r2SCAN gives Zr6P2S [C2/m] an optical absorption per unit volume of a small spherical particle in water between 400 and 700 nm of 15 μm²/μm³ and an optical absorption per unit volume of a small spherical particle in water between 700 and 1350 nm of 4.8 μm²/μm³.

r2SCAN predicts that the (010) facet of Sr4Hf3SnO12 [P-1] (2 O termination above SrO and, on the other side, 2 O termination above Sr2HfSnO2) has a mean specific surface energy of 1.47 J m-2, an E − E_VBM of occupied surface states of 0.54 eV, an unoccupied surface-state depth (Ec − Ess) of 1.25 eV and a half the trace of the mean surface stress tensor (tensile positive) of 0.9 N/m.

r2SCAN gives the (001) facet of MgZrN2 [I4_1/amd] a surface IP of 4.06 eV.

PBEsol predicts that La2AcS4 [Cmcm] has a density ρ of 5.58 g/cm3, a decomposition energy (negative if stable) of 58 meV per atom and a N(EF) of 0.22 per eV per atom.

r2SCAN gives CaPt [P6_3/mmc] a volume of 24.1 Å³ per atom.

r2SCAN+rVV10 predicts that NaTl2AgI4 [P2/m] has an E(VB) − E(VB−1) of 0.32 eV.

r2SCAN+rVV10 predicts that the (20-21) facet of trigonal Te [P3_121] has a surface energy γ of 0.35 J m-2.

r2SCAN predicts that Rh4BeSi2 [P4/mmm] has a Rh–Be nearest-neighbor distance of 2.44 Å and a Rh–Si nearest-neighbor distance of 2.44 Å.

r2SCAN gives TaVO5 [P4/n] (at 600 K) a lattice thermal conductivity (κl) along [100] of 3.1 W m-1 K-1, a LTC along the b-axis of 3.1 W m-1 K-1 and a κ_lat (c axis) of 2.6 W m-1 K-1.

PET-MAD-S 1.6 (machine-learned potential) gives ordered CsSr0.5Ca0.5Br3 [Fm-3m] a frequency of the lowest Γ-point optical mode (negative values denote imaginary frequencies) of -27.46 cm-1.

r2SCAN+U predicts that CuPt3O6 [Cmmm] has an unscreened plasma frequency of 1.87 eV, a √⟨v_F²⟩ of 3.07 ×10⁵ m/s, a ρλ of 45.7 ×10⁻¹⁶ Ω m², a lowest plasma frequency ωp of 0.93 eV, a plasma frequency along the direction where it is highest of 2.89 eV and a product of bulk resistivity and mean free path (ρ0λ) along the optimal axis of 21.6 ×10⁻¹⁶ Ω m².

PET-OMat-S+D3(BJ) (machine-learned potential) gives SrThBr6 [R-3] (+1% biaxial strain in the (0001) plane) a total energy per atom referenced to zero strain of 0.568 meV per atom and a mean biaxial stress (tension positive) of 0.234 GPa.

r2SCAN predicts that BaSn3Ge [Cm] has a size of the Ge NMR quadrupolar coupling CQ of 23.2 MHz and a highest-frequency Ge NQR line of 3.54 MHz.

r2SCAN predicts that SrCaCuGeSi2 [Fmmm] has a (ρλ)_max (worst transport axis) of 114 ×10⁻¹⁶ Ω m².

r2SCAN gives PdAgGa2 [C2/m] a volume of 16.5 Å³ per atom.

r2SCAN gives Ba2BiV3O11 [P21/c] an electric field gradient Vzz at Bi of -15.1 ×10²¹ V/m², a ηQ(Bi) of 0.58, a size of the Bi NMR quadrupolar coupling CQ of 154 MHz and a highest-frequency Bi NQR line of 24.9 MHz.

rev-vdW-DF2 predicts that SnSi4C7 [Amm2] (on the lattice of GeSi4C7) has a near-Fermi-level density of states (DOS, window half-width ≈ 0.4 eV) of 0.208 states/eV per atom.

r2SCAN+rVV10 predicts that the (101) facet of RbPrTe4 [P4/nbm] (Te termination above Te, from the bulk band edges) (remark: 4f levels left out) has a surface IP of 4.21 eV.

r2SCAN gives Y5ScN6 [C2/m] a largest phonon frequency in the Brillouin zone of 596 cm-1, a phonon band centre of 304 cm-1, a ΘD from the first moment of the phonon DOS of 583 K, a largest gap in the vibrational density of states (VDOS) of 0 cm-1, a zero-point energy (ZPE) of 56.5 meV per atom and a constant-volume specific heat capacity at 298 K of 0.429 kJ/(kg K).

rVV10 predicts that NbWS3Se [P3m1] has an E_form of -0.92 eV per atom.

phonons at Γ and the response to a field (r2SCAN) predicts that antiperovskite K3OI (temperature: 900, bands: hse06, carriers: holes, doping: 19) has a zero-frequency dielectric constant ε(0) given to AMSET of 8.1 and an effective energy of the polar optical phonons of 29 meV.

r2SCAN gives the 237Np Mössbauer spectrum of CsNaNpCl6 [P-31c] an isomer shift (IS) at the Np site relative to NpAl2 of -5 mm/s.

r2SCAN predicts that ScTaRu2 [P4/mmm] has an ε2^inter(3 eV) of 20 and an ε2^inter(5 eV) of 16.

r2SCAN gives Hf6ZnIn [P4/mmm] (remark: metallic, and in good metals electrons carry most of the heat) a bulk modulus divided by modulus of rigidity of 1.80, a vl of 3.89 km/s, a vt of 2.20 km/s, a mean sound speed of 2.45 km/s, a θD of 266 K and a κL,min of 0.61 W m-1 K-1.

r2SCAN gives Hg6SSe5 [P3m1] a frequency of the lowest Γ-point optical mode (negative values denote imaginary frequencies) of 15.52 cm-1.

r2SCAN predicts that CaAg2GaF8 [P2/m] has a fluorine 2p occupation number per atom of 5.7 and a F 2p-band center vs. VBM (occupied states) of -3.69 eV.

vdW-DF3-opt2 predicts that D03 Fe3Ga has an E_form of -0.09 eV per atom.

r2SCAN gives Sc2ZnAl9 [P4/mmm] a L* (CIELAB colour) of 87, an a* of 0.00, a b* of 1 and a chroma (C*ab) of 1.

r2SCAN + SOC predicts that Sr2V2O7 [C2/m] has a bandgap (r2SCAN, SOC included) of 3.70 eV. Experimentally, Sr2V2O7 (P-1) has a band gap of 2.97 eV (powder, UV-visible absorption edge).

r2SCAN gives LaAu2GaSi [P4/nmm] a real permittivity ε′ at 633 nm of 2.8 and an imaginary part of the dielectric function at 633 nm of 17.

r2SCAN gives MgPd2Te [P4/mmm] a compression modulus of 109 GPa.

r2SCAN gives NbW2MoB4 [Amm2] an electric field gradient Vzz at Nb of 0.91 ×10²¹ V/m², a ηQ(Nb) of 0.44, a size of the Nb NMR quadrupolar coupling CQ of 7.00 MHz, a highest-frequency Nb NQR line of 1.15 MHz, an electric field gradient Vzz at W of 4.93 ×10²¹ V/m² and a ηQ(W) of 0.75.